| formula | space group | system | method | result | experiment |
|---|---|---|---|---|---|
| trigonal LuO6Rb3Sb2 | P-3m1, no. 164 | - | r²SCAN | m_n* parallel to the (001) plane 0.74 m0; electron effective mass along [001] 1.2 m0 | - |
| Sr2Pt4Sn3Si | P-4m2 | - | r²SCAN | orbital-resolved DOS at E_F for Sr 4d (eV⁻¹ per Sr atom) 0.39; orbital-resolved DOS at E_F for Pt 5d (eV⁻¹ per Pt atom) 0.27; orbital-resolved DOS at E_F for Sn 5s (eV⁻¹ per Sn atom) 0.047; orbital-resolved DOS at E_F for Sn 5p (eV⁻¹ per Sn atom) 0.44; orbital-resolved DOS at E_F for Si 3p (eV⁻¹ per Si atom) 0.36 | - |
| cubic Ir2Lu | Fd-3m, no. 227 | - | HSE06+D3 | a-axis lattice constant 7.369 Å | a = 7.46 Å (diffraction) |
| hexagonal Mg2RhSi | P63/mmc, no. 194 | - | r²SCAN | λ_dip (reflectance) 650 nm; reflectivity at the dip wavelength 51 % | - |
| tetragonal AgGeInSe4 | I-4, no. 82 | - | HSE | calculated bandgap 1.9 eV | AgGeInSe4 (tetragonal): band gap = 1.58 eV |
| monoclinic Ge3Se2Te | P21/m, no. 11 | n-type conduction | HSE06 + SOC | Seebeck coefficient at 900 K and a carrier concentration of 1e+18 cm⁻³ -182 μV/K; Seebeck coefficient at 900 K and a carrier concentration of 1e+19 cm⁻³ -298 μV/K; Seebeck coefficient at 900 K and a carrier concentration of 1e+20 cm⁻³ -206 μV/K; Seebeck coefficient at 900 K and a carrier concentration of 1e+21 cm⁻³ -110 μV/K | - |
| CO2 | Pa-3 | - | r2SCAN+rVV10 shifted to the HSE06 gap | direct absorption onset at α = 10 μm⁻¹ 9.89 eV; absorption coefficient at 589 nm from direct transitions 0.00 per μm; ideal PCE at 0.5 μm absorber thickness (direct transitions only) 0.0 % | - |
| sapphire (Al2O3) | - | substitutional silicon impurity at the aluminum site (SiAl) | r²SCAN | charge-state transition level (−1/+1) referenced to the VBM 6.29 eV | - |